| compound | space group | system | measured | method | remark | result |
|---|---|---|---|---|---|---|
| AuGaS2 | I-42d | - | - | TASK | - | conduction-band effective mass 0.14 m_e |
| BaCdIn3 | I-4m2 | +2% uniaxial strain along [100] | - | r2SCAN meta-GGA | without LO-TO splitting | highest optical phonon frequency at Γ 154 1/cm |
| V6AlSn | Pm-3 | 119Sn Mössbauer resonance | - | r2SCAN meta-GGA | - | isomer shift at Sn nuclei (CaSnO3 or SnO2 standard) 1.48 mm/s; tin quadrupole splitting Δ -0.09 mm/s; V_zz at the Sn nucleus 1.12 ×10²¹ V/m²; electric field gradient asymmetry η at the tin nucleus 0.00 |
| TaMoCo2 | Cmmm | - | - | PET-OMAD-S (machine-learned potential) | - | average volume per atom 13 Å^3/atom |
| CuNiAsS2 | Cmc21 | - | - | r2SCAN meta-GGA | - | net magnetization 0.0 μ_B/atom |
| Ga3Te3I | Pnma | - | volume 31.95 Å³/atom (diffraction) | r2SCAN+rVV10 | - | average volume per atom 32 Å^3/atom |
| mitrofanovite Pt3Te4 | R-3m | - | - | r2SCAN+rVV10 | - | worst-axis ρ_0λ 40.7 ×10⁻¹⁶ Ω m² |
| Sr3CaIr2O9 | P21/c | - | - | r2SCAN meta-GGA | - | magnetization 0.24 T; spin polarisation at the Fermi level -100 % |